Computed values

compound	symmetry	case	method	remark	result	measured
chromium thiochloride (CrSCl)	-	two-dimensional crystal, two monolayers in the same orientation, chlorine above chromium	DFT-LDA	-	highest spin moment of any atom 2.751 μB	-
Co6LaZn6	Immm	-	r²SCAN	-	La 5d orbital occupancy per atom 2.9; occupied La 5d band centre relative to EF -2.81 eV; La 4f orbital occupancy per atom 0.2; occupied La 4f band centre relative to EF -1.73 eV; Co 3d orbital occupancy per atom 7.9; occupied Co 3d band centre relative to EF -2.41 eV	-
zirconium silicon sulfide (ZrSiS)	P4/nmm	-	r²SCAN0	-	Debye characteristic temperature 589 K	-
CsAgSn15Te15	P1	-	r²SCAN+rVV10	-	calculated energy gap 0.21 eV	-
B2Ba2O6V	C2/m	600 K	r²SCAN+U	-	median MFP of heat-carrying phonons 4.1 nm; median vg (heat carriers) 2.4 km/s; median relaxation time τ of the heat carriers 1.5 ps	-
Ca3Ga3PdSi2	P-62m	-	r²SCAN	-	closest Ga–Si contact distance 2.67 angstrom; closest Pd–Ga contact distance 2.74 angstrom; closest Ca–Pd contact distance 2.90 angstrom	-
Rh2Se3	Pbcn	-	r²SCAN + SOC	The undoped crystal's own electrons and holes change the coefficient by 10 μV/K or more up to 10²⁰ per cm³ at 300 K, up to 10²⁰ at 600 K and up to 10²¹ at 900 K, and the second set's often at heavier doping and lower temperature too. Those values, of which some even have their sign reversed, hang on the overlap, and on giving electrons and holes the same relaxation time. r2SCAN can close a real gap. HSE06 gives these bands a gap of 0.20 eV	Seebeck coefficient Sa of the undoped material at 300 K -26 μV K⁻¹; Seebeck coefficient Sa of the undoped material at 600 K -14 μV K⁻¹; Seebeck coefficient Sa of the undoped material at 900 K 14 μV K⁻¹; intrinsic Sbb(300 K) -11 μV K⁻¹; intrinsic Sbb(600 K) -8 μV K⁻¹; intrinsic Sbb(900 K) -20 μV K⁻¹	-
Mo5Nb3	Imm2	-	r²SCAN	-	elastic stiffness C11 428 GPa; elastic stiffness C12 142 GPa; elastic stiffness C13 138 GPa; elastic stiffness C22 359 GPa; elastic stiffness C23 205 GPa; elastic stiffness C33 361 GPa	-
rock-salt yttrium monoantimonide	-	-	r²SCAN	-	cell volume per atom 29.9 A^3/atom	volume = 29.28 Å³/atom (diffraction)
Co2Ni2Pt	C2/m	-	r²SCAN	-	CIELAB lightness L* 85; CIE 1976 a* coordinate -1; colour coordinate b* 1; CIELAB chroma 1	-
Au2PdSn	P4/mmm	-	r²SCAN	-	resistivity–mean free path product along the worst axis 10.0 ×10⁻¹⁶ Ω m²	-
MnV2Se4	C2/m	-	r²SCAN	-	G-modulus 38.8 GPa; Young's modulus E 97.1 GPa; negative ratio of transverse to axial strain 0.25; D_calc 5.57 g/cc; bulk modulus 64.7 GPa; universal elastic anisotropy (AU) 0.31	-